DFT results

Q: What does r2SCAN give for Mn9Cu2Al5 (space group P4mm)?
A: The volume is 13.3 Å³/atom.

Task: estimate the r2SCAN result for In4AlN3As2 (space group Cm).
Answer: volume 18.5 Å³/atom

In the lab, AgGaSe2 (I-42d) shows a volume of 24.42 Å³/atom (diffraction).
Q: What does MACE-MPA-0 (machine-learned potential) give for chalcopyrite AgGaSe2 (space group I-42d)?
A: The volume is 25.8 Å³/atom.

Q: What does r2SCAN+rVV10 give for Ag8Te (space group P4/nmm)?
A: The volume is 19.2 Å³/atom.